Ca2FeO4 in I4/mmm
functional: r2SCAN+U
unscreened Drude plasma energy: 2.57 eV
lowest bare plasma energy over all polarisations: 0.83 eV
lowest plasmon energy: 1.56 eV
width of the transparency window above the plasmon: 0.00 eV
percentage of solar radiation absorbed by an opaque slab: 71 %
daylight transmission at 10 nm thickness: 81 %

D8m pentavanadium trisilicide
functional: r2SCAN
unscreened Drude plasma energy: 3.15 eV
lowest bare plasma energy over all polarisations: 3.09 eV
lowest plasmon energy: 20.61 eV
percentage of solar radiation absorbed by an opaque slab: 42 %
daylight transmission at 10 nm thickness: 23 %
width of the hyperbolic frequency range: 0.00 eV
experiment: plasma energy = 2.9 eV (Drude fit to optical constants)

Ba2Pt6SiB in R-3m
functional: r2SCAN
unscreened Drude plasma energy: 2.71 eV
lowest bare plasma energy over all polarisations: 1.22 eV
lowest plasmon energy: 12.21 eV
percentage of solar radiation absorbed by an opaque slab: 45 %
daylight transmission at 10 nm thickness: 26 %
width of the hyperbolic frequency range: 0.00 eV

CaLaAgZn in F-43m
functional: r2SCAN
unscreened Drude plasma energy: 3.85 eV
lowest plasmon energy: 3.58 eV
width of the transparency window above the plasmon: 0.00 eV
−ε′/ε″ (633 nm): 0.24
percentage of solar radiation absorbed by an opaque slab: 41 %
daylight transmission at 10 nm thickness: 35 %

Y4BS3 in Cmmm
functional: r2SCAN
unscreened Drude plasma energy: 3.63 eV
lowest bare plasma energy over all polarisations: 3.55 eV
lowest plasmon energy: 17.24 eV
percentage of solar radiation absorbed by an opaque slab: 61 %
daylight transmission at 10 nm thickness: 59 %
width of the hyperbolic frequency range: 0.00 eV

Mg2In6Ga in C2/m
functional: r2SCAN
unscreened Drude plasma energy: 7.59 eV
lowest bare plasma energy over all polarisations: 7.24 eV
lowest plasmon energy: 11.52 eV
−ε′/ε″ (633 nm): 2.5
percentage of solar radiation absorbed by an opaque slab: 11 %
daylight transmission at 10 nm thickness: 13 %

BaZrSb2 in R-3m
functional: r2SCAN+rVV10
unscreened Drude plasma energy: 2.27 eV
lowest bare plasma energy over all polarisations: 1.99 eV
lowest plasmon energy: 10.32 eV
percentage of solar radiation absorbed by an opaque slab: 58 %
daylight transmission at 10 nm thickness: 46 %
width of the hyperbolic frequency range: 0.00 eV

Mg4Ag3Zn in R-3m
functional: r2SCAN
unscreened Drude plasma energy: 8.09 eV
lowest bare plasma energy over all polarisations: 7.96 eV
lowest plasmon energy: 8.96 eV
−ε′/ε″ (633 nm): 1.3
percentage of solar radiation absorbed by an opaque slab: 18 %
daylight transmission at 10 nm thickness: 19 %